DFT results

rhombohedral NiAg3Na3F8 (R-3m) by r²SCAN+U => formation energy from the elements -2.11 eV atom⁻¹
tetragonal AlZn2CuTe4 (I-42m) by HSE06 => calculated band gap 2.19 eV
orthorhombic PSI (P2_12_12_1) by r²SCAN+rVV10 shifted to the HSE06 gap => refractive index at 589 nm for light polarized along a 2.67, b-axis refractive index at 589 nm 3.03, refractive index for 589 nm light polarised parallel to the c-axis 2.37
plumboselite (Pb3O5Se) (Cmc2_1) by r²SCAN+rVV10 => phonon cutoff frequency 795 cm⁻¹, highest zone-center longitudinal optical phonon frequency 795 cm⁻¹, average phonon frequency 268 cm⁻¹, Debye temperature from the mean phonon frequency 514 K, width of the largest phonon bandgap 135 cm⁻¹, zero-point energy 49.8 meV/atom
hexagonal Al9Fe2Sr (P6/mmm) by r²SCAN => bulk elastic modulus 81 GPa
Sr6Y2Ga4O15 (C2) by r²SCAN + spin-orbit coupling => valence-band spin splitting 0.00 meV, conduction band spin-splitting energy 0.00 meV
cubic Ga12BaGe4 (Im-3) by r²SCAN => electronic DOS at the Fermi energy 0.34 per eV per atom
Sc2ZrGa2 (P4/mbm) by r²SCAN => Js 0.23 T, spin polarization at the Fermi level -3 %
a-Ga0.7Y0.3O1.5–GaN interface by dielectric-dependent PBE0 (remark: a learned potential made the glass) => calculated Eg,ins 5.210 eV
tetragonal Al3CuFe2 (P4/mmm), uniaxial strain ε = +0.75% along [110] by PET-OMat-S (machine-learned potential) => V/N 12.3 Å³/atom
monoclinic NiS6F2 (C2/m) by r²SCAN+rVV10 => TMF 47 K, Weiss temperature -47 K, magnon bandwidth 12 meV, maximum spin-wave velocity 6.4 km s⁻¹
tetragonal AlInNi2Pt2Ti2 (P-4m2), uniaxial strain ε = -0.5% along [001] by r²SCAN (remark: without LO-TO splitting) => highest Γ-point phonon frequency 325 cm⁻¹
RuAl(110) coating on ζ-Fe2N-structured W2C(101) by r²SCAN+rVV10 => ideal work of separation (W_sep) 4.07 J/m^2, interfacial work of adhesion (bounded above by 2γ of the metal) 4.07 J/m^2, contact angle θ 59.6 deg, equilibrium interface separation deq 1.94 Å
tetragonal MnSrBaO4 (I4mm) by r²SCAN+U => single-axis rms displacement u_rms (Ba, 298 K) 0.067 Å, single-axis rms displacement u_rms (Sr, 298 K) 0.075 Å, single-axis rms displacement u_rms (Mn, 298 K) 0.056 Å, single-axis rms displacement u_rms (O, 298 K) 0.079 Å
orthorhombic PtPb2O4 (Pbam) by r²SCAN shifted to the HSE06 gap => calculated blueshift of the absorption onset from the bandgap 0.73 eV, threshold energy for direct absorption of 10 per micrometer 3.04 eV, α_dir(589 nm) 0.91 per μm, ideal solar conversion efficiency of a 0.5 micron thick PV cell without phonon-assisted absorption 13.3 %
AFI-type SiO2 by r²SCAN (remark: has imaginary modes; without LO-TO splitting) => highest Γ-point phonon frequency 1263 cm⁻¹; vs experiment: SiO2 (rutile (stishovite), P42/mnm): highest zone-centre phonon 967 cm⁻¹ (Raman scattering)